DFT results

r2SCAN+rVV10 with HSE06 band edges run on orthorhombic SrSn(010) on cubic Na₂S(111) (remark: this method failed a lab check: a barrier's change between two metals on one substrate) finished: electron barrier = 0.09 eV, hole barrier = 3.50 eV
r2SCAN+rVV10 run on molybdenum(II) iodide (space group Cmce, no. 64) finished: volume = 35 Å³ per atom; vs expt.: volume 34.64 Å³/atom (diffraction)
r2SCAN with HSE06 band edges run on Ni₃Si/Si(110), with Se segregation (remark: this method failed its lab check) finished: electron barrier = 0.40 eV, hole barrier = 0.72 eV
r2SCAN meta-GGA run on AgMg(CO3)2 (space group P-1) finished: elastic constant (C45) = -2.1 GPa, elastic constant (C46) = -4.2 GPa, elastic constant (C56) = -19.0 GPa
r2SCAN meta-GGA run on SrMgZn2In (space group Imm2) finished: states at the Fermi level = 0.47 per eV per atom
r2SCAN+DMFT at 600 K with a fixed double counting, paramagnetic run on ScHf₄NbSi₄ (space group Pm, no. 6), double counting: fixed, bands: r2scan, kelvin: 600 finished: paramagnet's gap by DMFT = 0.0 eV, mass enhancement by DMFT = 1.02, electronic heat capacity coefficient γ by DMFT, per formula unit = 15.5 mJ/(mol K²), paramagnet's largest lasting local moment along one axis by DMFT = 0.10 μB, largest instantaneous local moment along one axis by DMFT = 1.72 μB
r2SCAN meta-GGA run on Ag2CuPO4 (space group P1) finished: elastic constant (C24) = -12.9 GPa, elastic constant (C25) = -8.1 GPa, elastic constant (C26) = -6.7 GPa, elastic constant (C34) = -17.8 GPa, elastic constant (C35) = -12.7 GPa, elastic constant (C36) = 8.3 GPa
r2SCAN shifted to the HSE06 gap run on KNiAu₃(CN)₆ (space group P312, no. 149) finished: refractive index at 589 nm (across c) = 2.06, refractive index at 589 nm (along c) = 2.09
r2SCAN+D4 run on (BF₃)(SeOF₂)(CF₄)₂ (space group P1, no. 1) finished: formation energy = -2.1 eV per atom
r2SCAN meta-GGA run on Ca3Au2Zn9 (space group Immm) finished: states at Fermi level with spin-orbit coupling = 0.35 per eV per atom
r2SCAN with spin–orbit coupling run on Cs₂RbAs (space group P6₃/mmc, no. 194) finished: valence spin splitting = 0.00 meV, valence spin splitting coefficient α = 0.00 eV Å, conduction spin splitting = 0.00 meV, conduction spin splitting coefficient α = 0.00 eV Å
r2SCAN meta-GGA run on Y₄AgSe₂S (space group P2/m, no. 10) finished: mean Bader basin volume (Ag) = 34.0 Å³, mean Bader basin volume (Y) = 16.2 Å³, mean Bader basin volume (Se) = 31.9 Å³, mean Bader basin volume (S) = 28.5 Å³